Cu2MgSr8 (C2/m, No. 12) by r²SCAN -> E above hull 107 meV/atom, cohesive energy per atom 2.11 eV atom⁻¹, total density of states (TDOS) at E_F 0.88 per eV per atom, bare Sommerfeld coefficient 23.0 mJ/(mol K²), crystal density 3.11 g cm⁻³
In2YSr (P4/mmm, No. 123) by r²SCAN -> E above hull 73 meV/atom, cohesive energy per atom 3.20 eV atom⁻¹, total density of states (TDOS) at E_F 0.57 per eV per atom, bare Sommerfeld coefficient 5.36 mJ/(mol K²), crystal density 5.73 g cm⁻³
Mg7Y (Fm-3m, No. 225) by r²SCAN -> E above hull 78 meV/atom, cohesive energy per atom 1.99 eV atom⁻¹, total density of states (TDOS) at E_F 0.50 per eV per atom, bare Sommerfeld coefficient 9.44 mJ/(mol K²), crystal density 2.19 g cm⁻³
SnZn2Pd4Mg (P4/mmm, No. 123) by r²SCAN -> E above hull 59 meV/atom, cohesive energy per atom 3.61 eV atom⁻¹, total density of states (TDOS) at E_F 0.34 per eV per atom, bare Sommerfeld coefficient 6.32 mJ/(mol K²), crystal density 9.46 g cm⁻³, ΔH_f (incl. SOC) -0.567 eV atom⁻¹
Al3GaPt4La2 (P-4m2, No. 115) by r²SCAN -> E above hull 8 meV/atom, cohesive energy per atom 5.59 eV atom⁻¹, total density of states (TDOS) at E_F 0.70 per eV per atom, bare Sommerfeld coefficient 16.5 mJ/(mol K²), crystal density 10.29 g cm⁻³, ΔH_f (incl. SOC) -1.152 eV atom⁻¹
Au2SbSe (R-3m) by r²SCAN -> E above hull 114 meV/atom, cohesive energy per atom 3.00 eV atom⁻¹, total density of states (TDOS) at E_F 0.38 per eV per atom, bare Sommerfeld coefficient 3.52 mJ/(mol K²), crystal density 11.36 g cm⁻³, ΔH_f (incl. SOC) -0.018 eV atom⁻¹
ZrLa (Pbcm, No. 57) by r²SCAN -> E above hull 107 meV/atom, cohesive energy per atom 4.70 eV atom⁻¹, total density of states (TDOS) at E_F 1.21 per eV per atom, bare Sommerfeld coefficient 5.68 mJ/(mol K²), crystal density 6.20 g cm⁻³
Pd8GeBi2 (Immm, No. 71) by r²SCAN -> E above hull 50 meV/atom, cohesive energy per atom 4.02 eV atom⁻¹, total density of states (TDOS) at E_F 0.40 per eV per atom, bare Sommerfeld coefficient 10.4 mJ/(mol K²), crystal density 11.81 g cm⁻³, ΔH_f (incl. SOC) -0.231 eV atom⁻¹
SnTi2S4 (C2/m, No. 12) by r²SCAN -> E above hull 64 meV/atom, cohesive energy per atom 4.74 eV atom⁻¹, total density of states (TDOS) at E_F 0.45 per eV per atom, bare Sommerfeld coefficient 7.49 mJ/(mol K²), crystal density 3.84 g cm⁻³, ΔH_f (incl. SOC) -1.244 eV atom⁻¹
Ce2PO2 (P-3m1, No. 164) by r²SCAN -> E above hull 0.0 meV/atom, cohesive energy per atom 6.39 eV atom⁻¹, total density of states (TDOS) at E_F 1.06 per eV per atom, bare Sommerfeld coefficient 12.55 mJ/(mol K²), crystal density 6.22 g cm⁻³
BaZr2F11 (Ibam) by r²SCAN -> E above hull 106 meV/atom, cohesive energy per atom 5.38 eV atom⁻¹, total density of states (TDOS) at E_F 0.75 per eV per atom, bare Sommerfeld coefficient 24.8 mJ/(mol K²), crystal density 3.50 g cm⁻³
Hf2Sc3 (C2/c, No. 15) by r²SCAN -> E above hull 41 meV/atom, cohesive energy per atom 4.92 eV atom⁻¹, total density of states (TDOS) at E_F 1.34 per eV per atom, bare Sommerfeld coefficient 15.75 mJ/(mol K²), crystal density 6.97 g cm⁻³, ΔH_f (incl. SOC) 0.035 eV atom⁻¹
SnTi5Sb2 (I4/mcm, No. 140) by r²SCAN -> E above hull 0.0 meV/atom, cohesive energy per atom 4.49 eV atom⁻¹, total density of states (TDOS) at E_F 0.88 per eV per atom, bare Sommerfeld coefficient 16.56 mJ/(mol K²), crystal density 6.69 g cm⁻³, ΔH_f (incl. SOC) -0.514 eV atom⁻¹
GdNi4B (P6/mmm) by r²SCAN -> E above hull 0.0 meV/atom, cohesive energy per atom 5.24 eV atom⁻¹, total density of states (TDOS) at E_F 0.36 per eV per atom, bare Sommerfeld coefficient 5.16 mJ/(mol K²), crystal density 9.09 g cm⁻³
In3Cu3Mg2 (P63/mcm, No. 193) by r²SCAN -> E above hull 88 meV/atom, cohesive energy per atom 2.82 eV atom⁻¹, total density of states (TDOS) at E_F 0.28 per eV per atom, bare Sommerfeld coefficient 5.28 mJ/(mol K²), crystal density 6.55 g cm⁻³
GaIr (P213, No. 198) by r²SCAN -> E above hull 20 meV/atom, cohesive energy per atom 5.40 eV atom⁻¹, total density of states (TDOS) at E_F 0.32 per eV per atom, bare Sommerfeld coefficient 1.52 mJ/(mol K²), crystal density 15.15 g cm⁻³, ΔH_f (incl. SOC) -0.398 eV atom⁻¹ [measured: GaIr (Pm-3m): formation enthalpy -86.6 kJ/mol (298 K, direct synthesis calorimetry)]